r2SCAN+rVV10 run on ClErO (R-3m, no. 166) finished: ΔHf = -3.57 eV per atom [observed: formation enthalpy = -3.464 eV/atom (powder, 298 K, oxide melt drop solution calorimetry)]
optB88-vdW run on NaInSe2 (R-3m), on the lattice of NaInS2 finished: mh* (harmonic average over directions) = 0.620 m_e
r²SCAN run on K2O5PdTe (P21/m, no. 11) finished: volumetric mass density = 4.23 g/cm³, energy above the convex hull of competing phases = 33 meV atom⁻¹, E_coh = 3.79 eV per atom
r2SCAN, of the electrons alone, at long wavelengths run on F6InSb (R-3, no. 148) finished: optical refractive index = 1.643, birefringence δ = 0.035
r²SCAN run on GaAlW2O8 (Cm) finished: calculated lowest direct bandgap = 1.43 eV
r²SCAN run on Sc2TcZn3 (R-3m) finished: volume per atom = 16.4 A^3/atom
LDA against the same mixture run on CNTa2 (R-3m, no. 166), compare: mixture finished: formation energy with respect to competing phases (LDA) = 96 meV atom⁻¹
GGA-PBE run on BiBrCdSe2 (Pnma, no. 62) finished: volumetric mass density = 6.47 g/cm³, energy above the convex hull of competing phases = 38 meV atom⁻¹, E_coh = 2.54 eV per atom
r2SCAN+rVV10 with independent particles and HSE06's gap, where absorption reaches 1 per μm run on AsBCd2F4 (P212121, no. 19) (remark: by direct transitions alone, 0.18 eV above the indirect gap) finished: absorption onset (α = 1 μm⁻¹) = 2.92 eV
an optimally tuned hybrid with spin-orbit coupling run on Cs2ZnBrCl3 (Pnma) finished: calculated energy gap = 8.05 eV
GW (G0W0@PBE) run on HfPtSi (F-43m, no. 216), (111) in-plane biaxial strain of -0.75% finished: calculated minimum direct energy gap = 2.692 eV
r2SCAN+rVV10 run on BaGeIn2Te6 (I422, no. 97) finished: volumetric mass density = 5.38 g/cm³, energy above the convex hull of competing phases = 47 meV atom⁻¹, E_coh = 3.30 eV per atom
r²SCAN run on Si3Sn (P-4m2, no. 115), (001) in-plane biaxial strain of +1.5% finished: elastic strain energy = 4.595 meV atom⁻¹, avg. in-plane stress (+ = tension) = 2.050 GPa
Boltzmann equation in PET-MAD, on a structure that the potential relaxed and DFT didn't run on BrIOTa (C2/m, no. 12), temperature: 300 finished: Tr(κL)/3 at 300 K (BTE, ML interatomic potential) = 10.72 W/m·K, κL,avg (300 K, isotopically pure, BTE, MLIP) = 10.75 W/m·K, average phonon linewidth-to-frequency ratio at 300 K from the Boltzmann transport equation with a machine-learned interatomic potential = 1.7 %, coherence fraction κC/κL at 300 K (MLIP, BTE) = 1 %, relative weight of the four-phonon channel in the scattering of phonons that carry heat, from MLIP-based Boltzmann transport at 300 K = 11 %, mean free path above which phonons carry half of the heat at 300 K (Boltzmann transport, machine-learned potential) = 37.2 nm
r²SCAN run on Ba2SrTeO6 (I4/m) finished: magnetic moment per atom = 0.00 μB per atom
r²SCAN run on Cr2MoSi6 (I4/mmm, no. 139) finished: calculated energy gap = 0.00 eV
r²SCAN run on Be5CaN4 (I-4, no. 82) finished: ΔHf = -1.14 eV per atom
r2SCANh run on SrTaO2N (P212121) finished: calculated lowest direct bandgap = 2.05 eV, calculated electronic band gap Eg with SOC included = 1.98 eV, volumetric mass density = 8.00 g/cm³, energy above the convex hull of competing phases = 5 meV atom⁻¹ [observed: SrTaO2N (I4/mcm): optical gap = 2.1 eV (powder, diffuse reflectance onset)]
r2SCAN+rVV10 run on Zr3N3Br2Cl (C2/m) finished: volumetric mass density = 5.14 g/cm³, energy above the convex hull of competing phases = -1 meV atom⁻¹, E_coh = 6.09 eV per atom
LDA run on 4H-ZnS (P63mc), +1.5% biaxial strain in the (0001) plane finished: mh* (harmonic average over directions) = 0.361 m_e, avg. in-plane stress (+ = tension) = 2.477 GPa [observed: unstrained ZnS (phase not stated): hole mass = 0.58 m_e (300 K, zincblende and wurtzite not distinguished)]
r2SCAN+D4 run on BN (boron nitride) (P63/mmc, no. 194) finished: volumetric mass density = 2.16 g/cm³, energy above the convex hull of competing phases = 12 meV atom⁻¹ [observed: density = 2.27 g/cm³ (hexagonal, theoretical density)]
r²SCAN run on Be3Fe (Pmmn, no. 59) finished: ΔHf = -0.08 eV per atom
r2SCAN+rVV10 run on Fe3GeTe2 (FGT) (P63/mmc, no. 194) finished: ΔHf = -0.08 eV per atom
r2SCAN+rVV10 run on BaGeSe3 (Cmc21, no. 36) finished: volumetric mass density = 5.15 g/cm³, E_coh = 4.07 eV per atom [observed: BaGeSe3 (orthorhombic): density = 4.98 g/cm³ (x-ray)]